PbSO4 (P-3m1) | DFT-PBE | theoretical band gap 3.86 eV
SrBeAsH (P3m1) | DFT (r2SCAN) | net magnetic moment 0.00 μB per atom
PtFeCo3Ni3 (P4mm, No. 99) | DFT-PBE | density of states within about 0.2 eV of the Fermi level 0.986 states/eV per atom | spin polarisation near the Fermi level -60.77 % | largest spin moment on one atom 2.744 μB
HfRe2 (Fd-3m, No. 227) | DFT (r2SCAN) | formation energy -0.39 eV per atom
CsCl-type CsI (Pm-3m) | DFT-PBEsol | volume 46.0 Å³ per atom [lab value: volume = 47.62 Å³/atom (diffraction)]
ordered Ga0.75Al0.25N (I-42m, No. 121) | PBEsol+D3(BJ) | volume 11.1 Å³ per atom
Ra3FeO5 (I4/mcm) | DFT (r2SCAN) | formation energy -2.38 eV per atom
CsMn2F6 (Imma) | r2SCAN+U | theoretical least direct gap 0.24 eV
RuAl (P3m1, No. 156) | optB86b-vdW | density of states within about 0.2 eV of the Fermi level 0.607 states/eV per atom | mean Fermi velocity 3.578 10⁵ m/s
La3BiS6 (P2_1/m, No. 11), gap: HSE06, wavelength: 589, thickness: 500 | r2SCAN+rVV10 | theoretical Kane energy of the transition across the least direct gap 0.00 eV
SrMg2Sb2 (P-3m1, No. 164) | PET-OMAD-S (machine-learned potential) | mean lattice thermal conductivity at 300 K 5.573 W/(m K) | lattice thermal conductivity across the c axis at 300 K 5.579 W/(m K) | lattice thermal conductivity along the c axis at 300 K 5.560 W/(m K) | mean lattice thermal conductivity at 300 K with a single isotope of each element 5.645 W/(m K)
half-Heusler HfPdSn (F-43m) | hybrid DFT (HSE06) | theoretical band gap 0.63 eV
AlB2-type LuB2 (P6/mmm) | PBEsol, harmonic | lowest optical phonon at Γ (negative if imaginary) by PBEsol 363 cm⁻¹ | highest phonon at Γ without the LO shift by PBEsol 712 cm⁻¹ | lowest phonon among the waves that double the cell (negative if imaginary) by PBEsol 129 cm⁻¹ | most imaginary phonon (negative, or 0 if there is none) by PBEsol 0 cm⁻¹ | top of the phonon spectrum by PBEsol 733 cm⁻¹ | mean phonon frequency by PBEsol 420 cm⁻¹
ordered Mg0.8Zn0.2O (Immm, No. 71), (0 1 0) face, 8.4 Å slab | DFT-PBEsol | surface electron affinity 2.18 eV
cubic diamond (C), ε_biax = +1% in the (001) plane | PBE+D3(BJ) | volume 5.8 Å³ per atom [lab value: unstrained C (Fd-3m): volume = 5.67 Å³/atom (diffraction)]
Mg(HSO4)F (Cc, No. 9) | r2SCAN+rVV10 | density 2.71 g/cm³ | energy above competing phases 13 meV/atom | cohesive energy 4.52 eV/atom
Li2BaMg2Si2 (R-3m, No. 166), temperature: 300, doping: 20 | a constant relaxation time in r2SCAN with spin-orbit coupling | Seebeck coefficient with 10²⁰ electrons per cm³ at 300 K from the bands alone -50 μV/K | Seebeck coefficient with 10²⁰ holes per cm³ at 300 K from the bands alone 23 μV/K
RbCdZnSb2 (Cmme, No. 67) | r2SCAN+rVV10 | volume 30.3 Å³ per atom
alpha-Fe, (1 1 1) face, 5.6 Å slab | PBE+rVV10L | density of states within about 0.2 eV of the Fermi level 1.466 states/eV per atom | spin polarisation near the Fermi level -10.35 % | largest spin moment on one atom 2.784 μB
MnFe7 (R-3m, No. 166) | DFT (r2SCAN) | volume 12.1 Å³ per atom
MnNiZn2 (P4/mmm) | PET-OMat-S (machine-learned potential) (remark: without LO-TO splitting) | highest zone-center phonon frequency 247 cm⁻¹
Ga2BAs3 (I-4m2, No. 119) | DFT-PBEsol | lowest optical phonon at the zone centre (negative if imaginary) 67.98 cm⁻¹ | mean lattice thermal conductivity at 300 K 26.66 W/(m K) | lattice thermal conductivity across the c axis at 300 K 30.70 W/(m K) | mean lattice thermal conductivity at 300 K with a single isotope of each element 27.49 W/(m K)
NaMnOF (P3m1, No. 156) | r2SCAN+U, by a search for non-collinear orders | net moment with spins free to turn 0.00 μB per formula unit
Ti6HgTlN2 (Fm-3m, No. 225) | DFT (r2SCAN) | net magnetic moment 0.00 μB per atom
ceria (CeO2), ε_biax = +2.25% in the (001) plane | DFT (LDA) (remark: doubtful) | mean electron effective mass 3.46 electron masses
Cs2NiCoO4 (C2, No. 5) | r2SCAN+U | volume 17.7 Å³ per atom
Pb2CdS2Se (P-3m1, No. 164) | GW (G0W0@PBE) | theoretical smallest direct gap 1.138 eV
Cs2NaAlP2 (Ibam, No. 72) | vdW-DF3-opt2 | net magnetic moment 0.00 μB per atom
Sr3SbCl3 (Pm-3m) | DFT-PBEsol | lowest optical phonon at the zone centre (negative if imaginary) 44.63 cm⁻¹ | mean electronic relative permittivity 4.528 | long-wavelength refractive index (mean over directions) 2.128 | birefringence (extraordinary less ordinary index) 0.000
Cu3PSe4 (Pmn2_1, No. 31) | r2SCAN+rVV10 | net magnetic moment 0.00 μB per atom
SiC (P3m1, No. 156), ε_[1-100] = +2%, uniaxial | DFT-PBEsol | theoretical smallest direct gap 2.033 eV [lab value: unstrained SiC (cubic, F-43m): smallest direct gap = 6.0 eV (300 K)]
Si4As2Te3 (P-3, No. 147) | hybrid DFT (HSE06) | theoretical least direct gap 1.91 eV